First-principles data

At the BLYP level, rock-salt TaC in Fm-3m, #225 (uniaxial strain ∥ [110]: +0.8%) shows a volume of 11.7 Å³ per atom. In the lab, unstrained TaC (Fm-3m) shows a volume of 11.04 Å³/atom (diffraction).

At the GGA-PBEsol level, Mg4CdZnO6 in P-3m1 shows a calculated smallest direct gap of 2.189 eV.

According to a learned potential, a-Ge₉Si₉As₃₃Se₉.₃S₃₉.₇ has a density of 3.083 g/cm³, a number density of 34.473 atoms/nm³ and a mean coordination of 2.695.

According to r²SCAN, Sr₂GaTaO₆ in C2/m, #12 (at 600 kelvin) has a median free path (heat carriers) of 1.3 nm, a median speed (heat carriers) of 2.8 km/s and a median lifetime (heat carriers) of 0.59 ps.

According to r²SCAN+rVV10, cubic TbHg(110) grown on monoclinic As₂Se₃(010) (remark: this method failed a lab check: work of separation) has a work of separation of 1.67 J/m².

According to r²SCAN, FeGa₂Ge in P2₁/c, #14 has a density of 7.15 g/cm³, a cohesive energy of 3.54 eV/atom and a states at Fermi level of 0.097 per eV per atom.

At the r²SCAN+rVV10 level, Na₃Dy₂SbTe₆ in C2/m, #12 shows a mean electron effective mass of 1.00 electron masses.

According to r²SCAN, Mn₅Fe₅Si₆ in Amm2, #38 has a shear modulus of 80 GPa.

At the r²SCAN level, Li4SrP2 in R-3m shows an electron mass (in the ab plane) of 0.56 m_e and an electron mass (along c) of 0.34 m_e.

At the r²SCAN level, the (11-20) surface of Ni2In3 in P-3m1 (6.5 Å film) shows a work function of 4.41 eV.

According to r²SCAN+rVV10 shifted to the HSE06 gap, CsEuI2Cl in P4/mbm has a refractive index at long wavelengths of 1.73, an electronic permittivity of 2.99, a refractive index at 589 nm of 1.77, a birefringence at long wavelengths of 0.035, a birefringence at 589 nm of 0.039 and a Abbe number of 24.

According to HSE, Ag₃Ge₅P₆ in I-43m, #217 has a calculated least direct gap of 0.97 eV and a calculated band gap with spin-orbit coupling of 0.93 eV. Experiment gives it a band gap of 0.76 eV (single crystal, p-type).

According to r²SCAN, the ordered Ga₀.₅Al₀.₅Bi (0 0 1) surface in P-4m2, #115 has a surface energy of 0.60 J/m².

At the Boltzmann equation in r²SCAN+U level, RaNiO₃ in P6₃/mmc, #194 (temperature: 300) shows a mean lattice thermal conductivity at 300 K by the Boltzmann equation in r2SCAN+U of 21.37 W/(m K), a lattice thermal conductivity in r2SCAN+U at 300 K in the worst direction of 3.46 W/(m K), a ratio of the lattice thermal conductivity in r2SCAN+U at 300 K in the best direction to that in the worst of 16.5, a mean width of the phonons, as a share of their frequency, in r2SCAN+U at 300 K of 1.1 % and a share of the lattice thermal conductivity that is tunnelling between modes at 300 K by the Boltzmann equation in r2SCAN+U of 1.24 %.

According to r²SCAN+rVV10, VW₃Se₈ in P-6m2, #187 (at 300 kelvin) has a median speed (heat carriers along the best direction) of 2.2 km/s and a median lifetime (heat carriers along the best direction) of 42 ps.

According to Boltzmann equation in r²SCAN, with As's mass set to 28.1, chernovite (YAsO₄) (temperature: 300, grain: 20, mass of: As, mass: 28.1) has a share of the lattice thermal conductivity that is tunnelling between modes at 300 K by the Boltzmann equation in r2SCAN, with one element's mass changed of 2.84 %, a share of the heat-carrying phonons' scattering that is by four-phonon collisions at 300 K by the Boltzmann equation in r2SCAN, with one element's mass changed of 6.6 %, a free path beyond which half of the heat is carried at 300 K by the Boltzmann equation in r2SCAN, with one element's mass changed of 45.0 nm, a lattice thermal conductivity along a at 300 K by the Boltzmann equation in r2SCAN, with one element's mass changed of 11.87 W/(m K), a lattice thermal conductivity along b at 300 K by the Boltzmann equation in r2SCAN, with one element's mass changed of 11.87 W/(m K) and a lattice thermal conductivity along c at 300 K by the Boltzmann equation in r2SCAN, with one element's mass changed of 16.71 W/(m K).